Reported measurements

As measured, Tl9CeTe6 (I4/m, 32 atoms per cell, 295 K, powder X-ray diffraction) is found to have a volume of the conventional unit cell of 1041 Å³.

UAs (NaCl type, Fm-3m, Z = 4) was studied experimentally, and its volume of the conventional unit cell equals 192.8 Å³.

NbS2 (R3m, hexagonal axes, 9 atoms per cell) was studied experimentally, and its volume of the conventional unit cell equals 171.8 Å³.

LaAl2 (Fd-3m, 24 atoms per cell) was studied experimentally, and its volume of the conventional unit cell equals 541.9 Å³.

H3C3NO (P21/c, Z = 4, 295 K, diffraction) was studied experimentally, and its volume of the conventional unit cell equals 299.9 Å³.

As measured, TmAl3 (Cu3Au type, Pm-3m, 4 atoms per cell) is found to have a volume of the conventional unit cell of 74.09 Å³.

As measured, Hf3B2Ir5 (P4/mbm, Z = 2, diffraction) is found to have a volume of the conventional unit cell of 285 Å³.

As measured, (NH4)2ReF6 (trigonal, P-3m1, 17 atoms per cell, single crystal, single-crystal XRD) is found to have a volume of the conventional unit cell of 146.6 Å³.